[r2SCAN] tetragonal Mg9InSn2 intermetallic (P4/mmm, No. 123): volume = 22.0 Å³/atom
[r2SCAN] tetragonal ZrTiPdCu intermetallic (P4mm, No. 99): volume = 16.4 Å³/atom
[rev-vdW-DF2] rhombohedral As2SSe2 (R-3m, No. 166), -2.25% biaxial strain parallel to (0001): volume = 21.8 Å³/atom
[r2SCAN+rVV10] C14H8Se2 (Pbca), at 2 GPa: volume = 10.0 Å³/atom; vs experimental value: C14H8Se2 (Pbca) at ambient pressure: volume = 11.95 Å³/atom (293 K, diffraction)
[r2SCAN] monoclinic Ti4Pt2In5 intermetallic (P2/m, No. 10): volume = 19.1 Å³/atom
[PBEsol] CsMnCl3 (Pm-3m): volume = 25.1 Å³/atom; vs experimental value: CsMnCl3 (R3m): volume = 28.11 Å³/atom (diffraction)
[PET-OMat-S (machine-learned potential)] orthorhombic Y2PtAg intermetallic (Amm2, No. 38): volume = 23.5 Å³/atom
[r2SCAN+U] LiFeSiO4 (R3): volume = 12.0 Å³/atom
[r2SCAN] In3AlAs3Sb (Pmm2), at 1 GPa: volume = 27.9 Å³/atom
[r2SCAN+D3(BJ)] monoclinic AgCuZn4 intermetallic (C2/m, No. 12), -4.5% biaxial strain parallel to (100): volume = 13.4 Å³/atom
[revPBE+D3] rhombohedral lithium calcium osmium oxide (LiCa3OsO6) (R-3c, No. 167): volume = 12.0 Å³/atom; vs experimental value: volume = 12.17 Å³/atom (290 K, diffraction)
[HSE06] tetragonal Ta3Nb3Ru2 intermetallic (I4mm, No. 107): volume = 16.7 Å³/atom
[r2SCAN] La4IrGe3 (Pmm2): volume = 26.3 Å³/atom
[LDA] triclinic Be3MgN6P2 (P1, No. 1): volume = 8.4 Å³/atom
[PET-OMAD-S (machine-learned potential)] orthorhombic magnesium lead sulfide (MgPb4S5) (Immm, No. 71): volume = 24.1 Å³/atom
[SevenNet-l3i5 (machine-learned potential)] Ru4Ir5 (I4/mmm): volume = 14.2 Å³/atom